Computed values

## YIr2Si2 in I4/mmm
r²SCAN results
theoretical E$_{gap}$: 0.0 eV
expt.: YIr2Si2 (P4/nmm): band gap = 0 eV (a metal, no gap)

## luzonite-type In$_{0.25}$Ga$_{0.75}$P in No. 215
DD-RSH-CAM results
theoretical E$_{gap}$: 2.1 eV

## HfNbTaTiC$_4$ in No. 2, -2.4% biaxial strain in the (100) plane
HSE12 results
theoretical E$_{gap}$: 0.0 eV

## PtNi3Si2 in P-6m2, at 1.5 GPa
HSE12 results
theoretical E$_{gap}$: 0.0 eV

## Cu$_6$OF$_{11}$ in No. 1
HSE06 results
theoretical E$_{gap}$: 2.0 eV

## AuAs2 in C2/c
HSE06 results
theoretical E$_{gap}$: 0.0 eV

## K$_2$BaIrO$_5$ in No. 71
HSE06 results
theoretical E$_{gap}$: 1.9 eV

## La$_3$AlS$_6$ in No. 156
rev-vdW-DF2 results
theoretical E$_{gap}$: 1.1 eV

## Li$_2$BaMg$_2$Si$_2$ in No. 166
HSE06 results
theoretical E$_{gap}$: 0.0 eV

## Ca$_2$FeO$_3$Cl in No. 129
HSE06 results
theoretical E$_{gap}$: 3.9 eV
expt.: band gap = 2.19 eV (ellipsometry)

## ordered Ga$_{0.5}$Al$_{0.5}$N in No. 123
HSE06 results
theoretical E$_{gap}$: 2.6 eV

## KMnAsCl6 in P312
HSE06 results
theoretical E$_{gap}$: 4.4 eV